We ran G0W0 with spin-orbit coupling on CsZnP in P6₃/mmc, hexagonal and found that its calculated band gap is 1.3 eV. When Sr(OH)Cl·4H₂O in P-1, triclinic is calculated with DFT-HSE06, the calculated band gap is 6.3 eV. We ran r²SCAN+rVV10 on AlZrMoS5 in R3m (no spin) and found that its calculated band gap is 0.0 eV. We ran DFT-HSE06 on double perovskite Cs2NaScCl6 in Fm-3m and found that its calculated band gap is 5.5 eV. We ran DFT-r2SCAN on CsRb₃Gd₄O₈ in R-3m, rhombohedral and found that its calculated band gap is 3.2 eV. When Ce₂SiCl₂ in R-3m, rhombohedral is calculated with DFT-HSE06, the calculated band gap is 0.6 eV. We ran GW (G0W0 from r²SCAN) on Lu₂O₂(O₂) in C2/m, monoclinic (start: r²SCAN) and found that its calculated band gap is 6.4 eV. We ran TASK on Ga₅AlAs₂Sb₄ in P3m1, trigonal and found that its calculated band gap is 0.2 eV. We ran DFT-HSE06 on GdCoRu in Imma and found that its calculated band gap is 0.0 eV. When Ba₂SrAs₂O₈ in R-3m, rhombohedral is calculated with vdW-DF3-opt2, the calculated band gap is 4.2 eV. When K₂SmBiSe₄ in P2/m, monoclinic is calculated with DFT-HSE06 (remark: 4f levels left out), the calculated band gap is 2.5 eV. We ran DFT-HSE06 on NaMgCuH₄ in P2₁/m, monoclinic and found that its calculated band gap is 3.6 eV. We ran DFT-HSE06 on Ag₂MgSiTe₄ in I-42m, tetragonal and found that its calculated band gap is 1.4 eV. When RhTi₃Se₆ in R-3, rhombohedral is calculated with DFT-r2SCAN, the calculated band gap is 0.0 eV. We ran PBEsol+DMFT on CuC₂N₂S₂ in C2/m, monoclinic and found that its calculated band gap is 0.0 eV. In experiments on CuC2N2S2 (triclinic chain structure, P-1), the band gap is 1.3 eV (powder, diffuse reflectance). We ran DFT-HSE06 on AlYO₃ in P2₁/m, monoclinic and found that its calculated band gap is 4.3 eV. We ran DD-r²SCANH on CaMg₅P₄ in P-3m1, trigonal (ε_biax = +2.4% in the (0001) plane, all other strains zero) and found that its calculated band gap is 2.2 eV. When stannite Cu₂CoSnS₄ is calculated with r²SCAN+D3, the calculated band gap is 0.7 eV. We ran r²SCAN+rVV10 on Na2TeO4 in Pbcn and found that its calculated band gap is 2.8 eV. When K₃VO₃S in P2₁/m, monoclinic is calculated with DFT-r2SCAN, the calculated band gap is 3.4 eV. When ZrNb₅C₄ in P3m1, trigonal is calculated with DFT-HSE06, the calculated band gap is 0.0 eV. We ran DFT-HSE06 on Co₂V₂O₅(SeO₃)₂ in P2₁/m, monoclinic and found that its calculated band gap is 2.8 eV. We ran DFT-r2SCAN on Ru₇Rh in P-6m2, hexagonal and found that its calculated band gap is 0.0 eV. We ran DFT-HSE06 on KPtTeO₆ in P312, trigonal and found that its calculated band gap is 1.1 eV. We ran DFT-HSE06 on Na₂Ag₂PaTe₄ in C2/m, monoclinic and found that its calculated band gap is 1.1 eV. When a random alloy of Ba₀.₇₃₃Sr₀.₂₆₇S₃ in P-42₁m, tetragonal is calculated with DFT-HSE06, the calculated band gap is 2.5 eV. We ran DFT-HSE06 on Ti2O3 in Cc and found that its calculated band gap is 1.8 eV. Measurements on Ti2O3 (α, R-3c) find a band gap of 0.1 eV (approximate value). We ran DFT-r2SCAN on α-Tl and found that its calculated band gap is 0.0 eV. Experiment gives Tl (P63/mmc) a band gap of 0 eV (a metal, no gap). When Sc₄SeTe₅ in R-3m, rhombohedral is calculated with r²SCAN+SOC, the calculated band gap is 0.2 eV. When Cs2AuHCl6 in I4/mmm is calculated with DFT-HSE06, the calculated band gap is 2.8 eV. We ran DFT-HSE06 on a V₃B₄(010) slab in Immm, orthorhombic (6.0 Å thin film) and found that its calculated band gap is 0.0 eV. We ran DFT-HSE06 on Zn₃Al₅ in Cmmm, orthorhombic and found that its calculated band gap is 0.0 eV.